DFT results

DFT-PBEsol run on monoclinic Si3GeC4 [Cm, no. 8], Cm-ordered, unlike-pair fraction 38% finished: formation energy per atom = -0.11 eV atom⁻¹
r²SCAN+rVV10 run on tetragonal In4SbP3 [P-4m2, no. 115] finished: formation energy per atom = -0.28 eV atom⁻¹
SCAN+rVV10 run on InGaAs2 [Cm] finished: formation energy per atom = -0.31 eV atom⁻¹
DFT-r2SCAN run on hexagonal NaTaO2 [P6_3/mmc, no. 194] finished: formation energy per atom = -2.47 eV atom⁻¹
r²SCAN+rVV10 run on triclinic Li3Sb11S18 [P1, no. 1] finished: formation energy per atom = -0.49 eV atom⁻¹
DFT-r2SCAN run on orthorhombic ScInO3 [Ibca, no. 73] finished: formation energy per atom = -2.83 eV atom⁻¹
DFT-r2SCAN run on tetragonal ScPtAl [I4mm, no. 107] finished: formation energy per atom = -0.95 eV atom⁻¹
r²SCAN+U run on Ag2MnF6 [C2/m] finished: formation energy per atom = -2.01 eV atom⁻¹
DFT-r2SCAN run on Y0.75Sr0.25B6 [Pm-3m, no. 221], random alloy finished: formation energy per atom = -0.48 eV atom⁻¹
DFT-r2SCAN run on tetragonal MnGaAs2 [I-42d, no. 122] finished: formation energy per atom = -0.27 eV atom⁻¹
vdW-DF3-opt2 run on tetragonal YAg2 [I4/mmm, no. 139] finished: formation energy per atom = -0.37 eV atom⁻¹; vs measured: formation enthalpy = -79.8 kJ/mol (high-temperature direct synthesis calorimetry)
DFT (LDA) run on trigonal SiSb4Te7 [P-3m1, no. 164] (remark: doubtful: it includes the strain energy of another functional's geometry) finished: formation energy per atom = -0.05 eV atom⁻¹
r²SCAN+rVV10 run on monoclinic Y3S4 [C2/m, no. 12] finished: formation energy per atom = -2.37 eV atom⁻¹
DFT-r2SCAN run on rhombohedral EuPdF6 [R-3, no. 148] finished: formation energy per atom = -2.65 eV atom⁻¹
DFT-r2SCAN run on Hf2NbN3 [C2/m] finished: formation energy per atom = -1.65 eV atom⁻¹
DFT-r2SCAN run on Mn3As2 [P-3m1] finished: formation energy per atom = -0.41 eV atom⁻¹